First-principles data

Ni2SiV (P2_1/m), under 10 GPa pressure by PBEsol → near-Fermi-level density of states (DOS, window half-width ≈ 0.2 eV) 0.671 states/eV per atom
MoSi2/Si(111) interface, with segregated Be by r²SCAN with HSE06 band edges (remark: this method failed its lab check) → Schottky barrier height for electrons 0.68 eV, Schottky barrier height for holes 0.44 eV
AlAu6Pd2 (C2/m) by r²SCAN → reflectivity (450 nm) 49 %, reflectivity (550 nm) 56 %, reflectivity (633 nm) 65 %, reflectivity (650 nm) 67 %
Ba8Sr2Au3IrO16 (Pmm2) by r²SCAN → theoretical density 7.50 g cm⁻³, energy relative to the most stable decomposition products 107 meV/atom, atomization energy per atom 4.86 eV atom⁻¹
CrIrPd2 (P4/mmm) by r²SCAN → imaginary dielectric function ε2 (interband only) at 0.5 eV 135, imaginary dielectric function ε2 (interband only) at 0.75 eV 79, imaginary dielectric function ε2 (interband only) at 1 eV 53, imaginary dielectric function ε2 (interband only) at 1.25 eV 38, imaginary dielectric function ε2 (interband only) at 1.5 eV 29, imaginary dielectric function ε2 (interband only) at 2 eV 18
Ir3Mn(11-20) slab (P-6m2), 8.0-Å-thick slab by LDA (remark: doubtful) → net spin moment 0.3 μB/atom
BiCl6CrRb (C2) by r²SCAN+U+rVV10 → absolute value of the spin moment μS at the Cr site (SOC included) 3.45 μ_B, net μ_spin (SOC) 3.99 μB per formula unit
molybdic anhydride (P-1) by r²SCAN → elastic modulus c44 39.2 GPa, elastic modulus c55 46.7 GPa, elastic modulus c66 50.8 GPa, elastic modulus c14 13.4 GPa, elastic modulus c15 15.7 GPa, elastic modulus c16 16.8 GPa
O3Sr (Aea2), vacancy on the Sr sublattice (VSr) by r²SCAN with HSE06 band edges (remark: further charges may be stable) → unpaired electron number in the q = +1 state 3, unpaired electron number in the q = 0 state 2, unpaired electron number in the q = -1 state 1, unpaired electron number in the q = -2 state 0.00
O12Sr4TiZr3 (P-1) by r²SCAN → energy above hull (E_hull) 14 meV/atom, atomization energy per atom 6.69 eV atom⁻¹, theoretical density 5.35 g cm⁻³
N2Nb3(11-20) slab (R-3c) by r²SCAN → specific surface energy 2.7 J/m²
GeSi7 (Cm), using the SnSi7 cell parameters by r²SCAN → mean nearest-neighbour distance 2.405 angstrom, mean distance between the germanium site and the 4 closest atoms 2.442 angstrom
Hf2Ir3V (R-3m) by r²SCAN → principal component of the electric field gradient at the hafnium site 3.09 ×10²¹ V/m², EFG asymmetry (Hf) 0.00, magnitude of e²qQ/h at the Hf site 252 MHz, Hf NQR frequency ν_NQR (highest line) 53.9 MHz, principal component of the electric field gradient at the vanadium site -3.22 ×10²¹ V/m², EFG asymmetry (V) 0.00
non-crystalline SiO2, Au-for-Si substitution (AuSi), site-averaged by r²SCAN (remark: the same calculation in HSE06 failed its lab check; a learned potential made the glass) → (0/-) level relative to the valence band maximum 1.68 eV, (-/2-) level relative to the valence band maximum 4.78 eV
Ag4F2S (P2/m) by r²SCAN → CIELAB lightness 53, CIELAB red-green coordinate a* 1, colour coordinate b* -4, chroma C* 4
BaIn2O4 (R-3m) by r²SCAN+D3(BJ) → volume per atom 17 Å³ per atom; vs measured: BaIn2O4 (P21/c): volume = 14.68 Å³/atom (diffraction)
Mo2Se3Te (P3m1), T/K = 300 by r²SCAN+rVV10 → median speed of the phonons responsible for heat conduction along the easiest heat-flow direction 2.3 km s⁻¹, median lifetime of heat-carrying phonons along the direction of highest thermal conductivity 32 ps
SbScSe3 (R3m), T/K = 300 by r²SCAN+rVV10 → 50% thermal conductivity accumulation frequency at 100 nm grain size 51 cm-1, 90% thermal conductivity accumulation frequency at 100 nm grain size 110 cm-1
Se3UV (Pnma) by r²SCAN → electron effective mass for density of states calculations 2.8 m₀, effective density of states for electrons at T = 300 K 1.2e+20 cm⁻³, energy distance to the next-lowest conduction band with the same spin orientation 0.00 eV, energy offset to the CBM of the other spin channel 0.86 eV, valence-band hole effective mass 2.1 m₀, valence band DOS mass 2.4 m₀
Bi2Ti4O11 (C2/c), Al on Ti's site, site 8f at 0.15 0.26 0.02, in the growth that favours it most by r²SCAN with HSE06 band edges → formation energy in the -1 charge state with the Fermi level at the valence band maximum 2.08 eV
Ba2Bi4NiRh (Amm2) by r²SCAN+rVV10 → electron occupation of the 5p subshell per barium atom 6.0, occupied Ba 5p band centre relative to EF -13.91 eV, electron occupation of the 3d subshell per nickel atom 9.0, occupied Ni 3d band centre relative to EF -1.58 eV, electron occupation of the 4d subshell per rhodium atom 8.6, occupied Rh 4d band centre relative to EF -2.24 eV
C2H4CuN8O2 (P-1) by r²SCAN+rVV10 and HSE06 → optical dielectric constant 2.91, ε_ionic 1.62, optical refractive index 1.71, birefringence magnitude 0.327, normal-incidence reflectance below the band gap 0.068, αel 14.8 Å³ per formula unit
HfSiO4 (I41/amd) by HSE06+BSE → lowest direct exciton binding energy 0.991 eV, energy of the first bright exciton 6.199 eV, refractive index n at 589 nm with electron-hole interaction 1.998
COScY (P6_3mc) by SevenNet-l3i5 (machine-learned potential) → compression modulus 121 GPa
SSe2Sn2Te (P3m1) by rev-vdW-DF2 → near-Fermi-level density of states (DOS, window half-width ≈ 0.2 eV) 0.265 states/eV per atom, G_VRH 13.47 GPa, VRH Young's modulus 35.41 GPa, elastic constant C11 75.79 GPa, elastic constant C12 29.62 GPa, elastic constant C13 22.75 GPa
high-temperature tetragonal niobyl phosphate by r²SCAN → volume per atom 12 Å³ per atom; vs measured: NbPO5 (P4/n): volume = 11.97 Å³/atom (298 K, diffraction)
Ba2Nb5O9 (P4/mmm), Na substituting for Ba, 1 in 4 by MACE-MPA-0 (machine-learned potential) → substitution energy E_sub 1.9 eV
Co2IrW (Amm2) by TASK → net spin moment 0.5 μB/atom
SSeSn (C2/m), T/K = 600 by r²SCAN+rVV10 → frequency at 50% cumulative lattice thermal conductivity 46 cm-1, frequency at 90% cumulative lattice thermal conductivity 111 cm-1
MoNpO6Tl (P-31c) by r²SCAN → mh (∥ ab) 9.0 m₀
GaNi3P3 (Pmm2) by r²SCAN+rVV10 → theoretical density 5.35 g cm⁻³, energy relative to the most stable decomposition products 57 meV/atom, atomization energy per atom 4.52 eV atom⁻¹, DOS at EF 0.46 per eV per atom
CoGa3Rh4(011) slab (Pmmm), outermost layer half a layer of CoRh, subsurface RhGa by r²SCAN → vacuum work function 4.2 eV